Computed values

At the r²SCAN level, Ag$_{5}$CaIn in I-4m2 shows an elastic shear modulus of 20.6 GPa, a modulus of elasticity of 56.7 GPa, a negative ratio of transverse to axial strain of 0.38, a D$_{calc}$ of 8.16 g/cm3, a bulk modulus −V(∂P/∂V) of 77.1 GPa and an elastic anisotropy index Aᵁ of 1.0.

At the r²SCAN level, CuLaMg$_{2}$ in Cmcm shows an elastic shear modulus of 27.3 GPa, a modulus of elasticity of 69.1 GPa, a negative ratio of transverse to axial strain of 0.26, a D$_{calc}$ of 4.45 g/cm3, a bulk modulus −V(∂P/∂V) of 48.5 GPa and an elastic anisotropy index Aᵁ of 0.71.

At the r²SCAN level, Ag$_{3}$GaLa in Cm shows an elastic shear modulus of 14.8 GPa, a modulus of elasticity of 41.4 GPa, a negative ratio of transverse to axial strain of 0.40, a D$_{calc}$ of 8.19 g/cm3, a bulk modulus −V(∂P/∂V) of 64.4 GPa and an elastic anisotropy index Aᵁ of 7.2.

According to r²SCAN, Hf$_{2}$Rh$_{3}$Sc$_{2}$ in R-3m has an elastic shear modulus of 58.2 GPa, a modulus of elasticity of 152 GPa, a negative ratio of transverse to axial strain of 0.31, a D$_{calc}$ of 9.46 g/cm3, a bulk modulus −V(∂P/∂V) of 131 GPa and an elastic anisotropy index Aᵁ of 0.85.

At the r²SCAN level, AgZnScTe3 in R3m shows an elastic shear modulus of 20 GPa and a modulus of elasticity of 52 GPa.

According to r2SCAN+rVV10, cubic O$_{3}$Sc$_{2}$ has an elastic shear modulus of 87 GPa and a modulus of elasticity of 226 GPa. In the lab, it shows a shear modulus of 90.52 GPa (sonic resonance) and a Young's modulus of 229 GPa (powder, sonic resonance).

At the r²SCAN level, AlAu$_{3}$Ga$_{4}$Y$_{2}$ in P-4m2 shows an elastic shear modulus of 38.1 GPa, a modulus of elasticity of 102 GPa, a negative ratio of transverse to axial strain of 0.34, a D$_{calc}$ of 9.30 g/cm3, a bulk modulus −V(∂P/∂V) of 106 GPa and an elastic anisotropy index Aᵁ of 0.16.

At the r²SCAN level, Ba$_{2}$Mg$_{7}$ in R-3m shows an elastic shear modulus of 15.1 GPa, a modulus of elasticity of 38.0 GPa, a negative ratio of transverse to axial strain of 0.26, a D$_{calc}$ of 2.65 g/cm3, a bulk modulus −V(∂P/∂V) of 26.2 GPa and an elastic anisotropy index Aᵁ of 0.12.

At the r²SCAN level, BaCu$_{7}$K$_{3}$S$_{6}$ in C2/m shows an elastic shear modulus of 21.9 GPa, a modulus of elasticity of 55.8 GPa, a negative ratio of transverse to axial strain of 0.27, a D$_{calc}$ of 4.08 g/cm3, a bulk modulus −V(∂P/∂V) of 40.5 GPa and an elastic anisotropy index Aᵁ of 0.54.

At the r²SCAN level, Ba$_{4}$F$_{16}$GeZn$_{3}$ in P1 shows an elastic shear modulus of 18 GPa and a modulus of elasticity of 49 GPa.

According to r²SCAN, β-Ti3Au in Pm-3n has an elastic shear modulus of 76.7 GPa, a modulus of elasticity of 196 GPa, a negative ratio of transverse to axial strain of 0.28, a D$_{calc}$ of 8.61 g/cm3, a bulk modulus −V(∂P/∂V) of 147 GPa and an elastic anisotropy index Aᵁ of 0.07.

At the r2SCAN+rVV10 level, S$_{2}$Se in C2 shows an elastic shear modulus of 9.0 GPa, a modulus of elasticity of 23.1 GPa, a negative ratio of transverse to axial strain of 0.28, a D$_{calc}$ of 3.12 g/cm3, a bulk modulus −V(∂P/∂V) of 11.6 GPa and an elastic anisotropy index Aᵁ of 11.

At the r²SCAN level, FeNi$_{9}$Si$_{2}$ in P4/mmm shows an elastic shear modulus of 114 GPa, a modulus of elasticity of 294 GPa, a negative ratio of transverse to axial strain of 0.29, a D$_{calc}$ of 8.38 g/cm3, a bulk modulus −V(∂P/∂V) of 229 GPa and an elastic anisotropy index Aᵁ of 0.45.

According to r2SCAN+rVV10, chalcopyrite InLiTe$_{2}$ has an elastic shear modulus of 12 GPa and a modulus of elasticity of 30 GPa.

According to r2SCAN+U+rVV10, O$_{3}$PbTi in R-3 has an elastic shear modulus of 31 GPa and a modulus of elasticity of 76 GPa. As measured, O3PbTi (P4mm) has a Young's modulus of 81 GPa (298 K).

According to r2SCAN+rVV10, AsOPtSr$_{4}$ in I4mm has an elastic shear modulus of 27.9 GPa, a modulus of elasticity of 71.3 GPa, a negative ratio of transverse to axial strain of 0.28, a D$_{calc}$ of 5.69 g/cm3, a bulk modulus −V(∂P/∂V) of 52.9 GPa and an elastic anisotropy index Aᵁ of 0.20.